BaSb (#62)
functional: DFT-PBE
net spin moment: 0.00 μ_B/atom

LaB2N2 (#65)
functional: DFT-r2SCAN
net spin moment: 0.00 μ_B/atom

BiMnNa (#129)
functional: DFT-r2SCAN
net spin moment: 0.00 μ_B/atom

InPd2Tb2 (#71)
functional: DFT-r2SCAN
remark: 4f moments left out
net spin moment: 0.00 μ_B/atom
expt.: InPd2Tb2 (P4/mbm): saturation moment per atom = 3.82 μB (in a saturating field, 2 K, magnetisation up to 14 T along the easy c axis)

CaSb2 (Cmcm)
functional: DFT-PBEsol
net spin moment: 0.00 μ_B/atom

ordered Cs1.5Li0.5Hf2S5 (#8)
functional: r²SCAN+rVV10
net spin moment: 0.00 μ_B/atom

Na2MnTiS4 (P2/m)
functional: DFT-r2SCAN
remark: the magnetic order is undecided
net spin moment: 0.62 μ_B/atom

CsSbF6 (#148)
functional: PBE0
net spin moment: 0.00 μ_B/atom

CuLaOSe (#129)
functional: DFT-r2SCAN
net spin moment: 0.00 μ_B/atom

LaPb2F7 (#166)
functional: r²SCAN+rVV10
net spin moment: 0.00 μ_B/atom

NiTiAs (#186)
functional: DFT-r2SCAN
net spin moment: 0.00 μ_B/atom

Cr3Y2O12 (#5)
functional: r²SCAN+U
net spin moment: 0.00 μ_B/atom

Na5Te3 (#69)
functional: r²SCAN+rVV10
net spin moment: 0.00 μ_B/atom

Pt3Li3H4 (#47)
functional: DFT-r2SCAN
net spin moment: 0.00 μ_B/atom

Ti6NiSbH (Pmm2)
functional: DFT-r2SCAN
net spin moment: 0.00 μ_B/atom

Na2WTcO6 (P21/c)
functional: r²SCAN+U
net spin moment: 0.00 μ_B/atom

ThAl2YbO6 (#31)
functional: DFT-r2SCAN
net spin moment: 0.00 μ_B/atom

V2CN (#156), on the lattice of Nb2CN
functional: vdW-DF2
net spin moment: 0.75 μ_B/atom

TaHgS2 (#194)
functional: rev-vdW-DF2
net spin moment: 0.00 μ_B/atom

Ga2MnI8 (#12)
functional: r²SCAN+U+rVV10
net spin moment: 0.00 μ_B/atom

Ni2CuCl6 (#12)
functional: r²SCAN+rVV10
net spin moment: 0.00 μ_B/atom

Ga3Ba2Si (#187)
functional: DFT-r2SCAN
net spin moment: 0.00 μ_B/atom

RhLaH3 (#11)
functional: DFT-r2SCAN
net spin moment: 0.00 μ_B/atom

MgNaBO3 (#15)
functional: DFT-r2SCAN
net spin moment: 0.00 μ_B/atom

Sn5MoSe2 (#164)
functional: r²SCAN+rVV10
net spin moment: 0.00 μ_B/atom

LiSbF4 (#4)
functional: DFT-PBEsol
net spin moment: 0.00 μ_B/atom

SbBr3 (Pnma)
functional: r²SCAN+rVV10
net spin moment: 0.00 μ_B/atom

SrAu2ThO4 (C2/m)
functional: DFT-HSE06
net spin moment: 0.00 μ_B/atom

Lu5MoBi3 (P63/mcm)
functional: DFT-r2SCAN
net spin moment: 0.08 μ_B/atom

Zn3(SO4)2S (C2)
functional: DFT-r2SCAN
net spin moment: 0.00 μ_B/atom

YLi3P2 (#164)
functional: DFT-r2SCAN
net spin moment: 0.00 μ_B/atom

V2BeO6 (#15)
functional: r²SCAN+rVV10
net spin moment: 0.00 μ_B/atom